DFT results

L21 Co$_2$MnSn by r²SCAN => ΔE$_f$ -0.13 eV/atom; vs experiment: formation enthalpy -62.41 kJ/mol, or -0.1617 eV/atom (powder, 298 K, high-temperature direct synthesis calorimetry)
rhombohedral BaBi$_2$Po$_7$ (space group R-3m, No. 166) by r2SCAN+rVV10 => ΔE$_f$ -0.39 eV/atom
cubic Ru$_3$OsSi$_4$ (space group Im-3m, No. 229) by r²SCAN => ΔE$_f$ -0.57 eV/atom
Cu3Au-type ZrPt$_3$ by r²SCAN => ΔE$_f$ -1.10 eV/atom; vs experiment: ZrPt3 (P63/mmc): formation enthalpy -552 kJ/mol (298 K)
SrLa3 (space group Pm-3m) by r²SCAN (remark: doubtful: it includes the strain energy of another functional's geometry) => ΔE$_f$ 0.17 eV/atom
Na2ZnS2 (space group Ibam) by HSE => ΔE$_f$ -1.10 eV/atom
trigonal Ti$_2$AgAl (space group P3m1, No. 156) by r²SCAN => ΔE$_f$ -0.10 eV/atom
BaRh2P2 (space group I4/mmm) by r2SCAN+rVV10 => ΔE$_f$ -1.10 eV/atom